DFT results

Within r2SCAN, Na4ScSbO6 (C2) is found to have a highest phonon frequency of 649 cm-1, a highest longitudinal phonon frequency at gamma of 649 cm-1, a mean phonon frequency of 329 cm-1, a Debye temperature of the mean phonon frequency of 632 K, a widest phonon gap of 0 cm-1 and a zero point energy of 61.3 meV/atom.

Within r²SCAN+U, Na2VOF4 (C2/c) is found to have a highest phonon frequency of 1046 cm-1, a highest longitudinal phonon frequency at gamma of 1045 cm-1, a mean phonon frequency of 291 cm-1, a Debye temperature of the mean phonon frequency of 559 K, a widest phonon gap of 391 cm-1 and a zero point energy of 54.1 meV/atom.

Within r²SCAN+rVV10, BaAu2SnSe3S (P1) is found to have a highest phonon frequency of 333 cm-1, a highest longitudinal phonon frequency at gamma of 333 cm-1, a mean phonon frequency of 128 cm-1, a Debye temperature of the mean phonon frequency of 245 K, a widest phonon gap of 63 cm-1 and a zero point energy of 23.7 meV/atom.

thulium aluminium borate (R32) was studied in r2SCAN, where its highest phonon frequency equals 1467 cm-1, its highest longitudinal phonon frequency at gamma equals 1467 cm-1, its mean phonon frequency equals 587 cm-1, its Debye temperature of the mean phonon frequency equals 1126 K, its widest phonon gap equals 206 cm-1 and its zero point energy equals 109.2 meV/atom.

Within r²SCAN+rVV10, BiCuSe2 (Pnma) is found to have a highest phonon frequency of 210 cm-1, a mean phonon frequency of 119 cm-1, a Debye temperature of the mean phonon frequency of 228 K, a widest phonon gap of 8 cm-1, a zero point energy of 22.1 meV/atom and an isochoric specific heat at 298 K of 0.224 J/(g K).

Within r²SCAN+rVV10, TaS4 (C2/c) is found to have a highest phonon frequency of 531 cm-1, a mean phonon frequency of 253 cm-1, a Debye temperature of the mean phonon frequency of 485 K, a widest phonon gap of 155 cm-1, a zero point energy of 47.0 meV/atom and an isochoric specific heat at 298 K of 0.349 J/(g K).

Within r2SCAN, FeON (I4/mmm) (remark: may be too low, without LO-TO splitting) is found to have a highest phonon frequency of 2041 cm-1.

TiF4 (C2/c) was studied in r²SCAN+rVV10, where its highest phonon frequency equals 851 cm-1, its highest longitudinal phonon frequency at gamma equals 851 cm-1, its mean phonon frequency equals 325 cm-1, its Debye temperature of the mean phonon frequency equals 624 K, its widest phonon gap equals 123 cm-1 and its zero point energy equals 60.5 meV/atom.

Within r²SCAN+rVV10, defect chalcopyrite CdAl2Te4 (I-4) is found to have a highest phonon frequency of 344 cm-1, a highest longitudinal phonon frequency at gamma of 338 cm-1, a mean phonon frequency of 153 cm-1, a Debye temperature of the mean phonon frequency of 293 K, a widest phonon gap of 103 cm-1 and a zero point energy of 28.4 meV/atom.

Within r²SCAN+U, Ba2ZrMoO6 (I4/mmm) is found to have a highest phonon frequency of 793 cm-1, a mean phonon frequency of 295 cm-1, a Debye temperature of the mean phonon frequency of 566 K, a widest phonon gap of 61 cm-1, a zero point energy of 54.8 meV/atom and an isochoric specific heat at 298 K of 0.368 J/(g K).

LaAu (Pnma) was studied in r2SCAN, where its highest phonon frequency equals 122 cm-1, its mean phonon frequency equals 78 cm-1, its Debye temperature of the mean phonon frequency equals 150 K, its widest phonon gap equals 0 cm-1, its zero point energy equals 14.5 meV/atom and its isochoric specific heat at 298 K equals 0.147 J/(g K).

Within r²SCAN+rVV10, Cu2Ga2Te3S (C2) is found to have a highest phonon frequency of 329 cm-1, a highest longitudinal phonon frequency at gamma of 329 cm-1, a mean phonon frequency of 152 cm-1, a Debye temperature of the mean phonon frequency of 292 K, a widest phonon gap of 54 cm-1 and a zero point energy of 28.3 meV/atom.

AuIn5Se8 (F-43m) was studied in r²SCAN+rVV10 (remark: may be too low, without LO-TO splitting), where its highest phonon frequency equals 233 cm-1.

Cs2KVF6 (R-3m) was studied in r²SCAN+U, where its highest phonon frequency equals 549 cm-1, its highest longitudinal phonon frequency at gamma equals 549 cm-1, its mean phonon frequency equals 204 cm-1, its Debye temperature of the mean phonon frequency equals 391 K, its widest phonon gap equals 90 cm-1 and its zero point energy equals 37.9 meV/atom.

Within r2SCAN, YAgW2O8 (P2/c) is found to have a highest phonon frequency of 912 cm-1, a highest longitudinal phonon frequency at gamma of 912 cm-1, a mean phonon frequency of 358 cm-1, a Debye temperature of the mean phonon frequency of 687 K, a widest phonon gap of 32 cm-1 and a zero point energy of 66.6 meV/atom.

Experimentally, V3PN (Cmcm) has a Debye temperature of 489 K (polycrystal, calorimetric, T^3 term of low-temperature heat capacity). V3PN (Cmcm) was studied in r2SCAN, where its highest phonon frequency equals 679 cm-1, its mean phonon frequency equals 322 cm-1, its Debye temperature of the mean phonon frequency equals 617 K, its widest phonon gap equals 102 cm-1, its zero point energy equals 59.8 meV/atom and its isochoric specific heat at 298 K equals 0.508 J/(g K).

MgV4S8 (F-43m) was studied in r2SCAN, where its highest phonon frequency equals 431 cm-1, its mean phonon frequency equals 252 cm-1, its Debye temperature of the mean phonon frequency equals 483 K, its widest phonon gap equals 26 cm-1, its zero point energy equals 46.8 meV/atom and its isochoric specific heat at 298 K equals 0.585 J/(g K).

Within r2SCAN, B2 VRu (Pm-3m) is found to have a highest phonon frequency of 313 cm-1, a mean phonon frequency of 170 cm-1, a Debye temperature of the mean phonon frequency of 326 K, a widest phonon gap of 0 cm-1, a zero point energy of 31.7 meV/atom and an isochoric specific heat at 298 K of 0.308 J/(g K).

BiCu2O2(PO4) (Pnma) was studied in r2SCAN, where its highest phonon frequency equals 1136 cm-1, its mean phonon frequency equals 395 cm-1, its Debye temperature of the mean phonon frequency equals 758 K, its widest phonon gap equals 269 cm-1, its zero point energy equals 73.5 meV/atom and its isochoric specific heat at 298 K equals 0.394 J/(g K).

Within r2SCAN, V4Zn5 (I4/mmm) is found to have a highest phonon frequency of 306 cm-1, a mean phonon frequency of 182 cm-1, a Debye temperature of the mean phonon frequency of 349 K, a widest phonon gap of 0 cm-1, a zero point energy of 33.8 meV/atom and an isochoric specific heat at 298 K of 0.394 J/(g K).

Within r2SCAN, InNbO4 (Pnc2) is found to have a highest phonon frequency of 837 cm-1, a mean phonon frequency of 364 cm-1, a Debye temperature of the mean phonon frequency of 699 K, a widest phonon gap of 0 cm-1, a zero point energy of 67.8 meV/atom and an isochoric specific heat at 298 K of 0.418 J/(g K).

Within r2SCAN, Zr6Co16Ge7 (Fm-3m) is found to have a highest phonon frequency of 343 cm-1, a mean phonon frequency of 202 cm-1, a Debye temperature of the mean phonon frequency of 387 K, a widest phonon gap of 0 cm-1, a zero point energy of 37.5 meV/atom and an isochoric specific heat at 298 K of 0.333 J/(g K).

Within r2SCAN, Rb2CuV2O4(PO4)2 (P21/c) is found to have a highest phonon frequency of 1141 cm-1, a mean phonon frequency of 432 cm-1, a Debye temperature of the mean phonon frequency of 828 K, a widest phonon gap of 296 cm-1, a zero point energy of 80.3 meV/atom and an isochoric specific heat at 298 K of 0.560 J/(g K).

InSb2Se (C2/m) was studied in r²SCAN+rVV10 (remark: has imaginary modes; may be too low, without LO-TO splitting), where its highest phonon frequency equals 202 cm-1.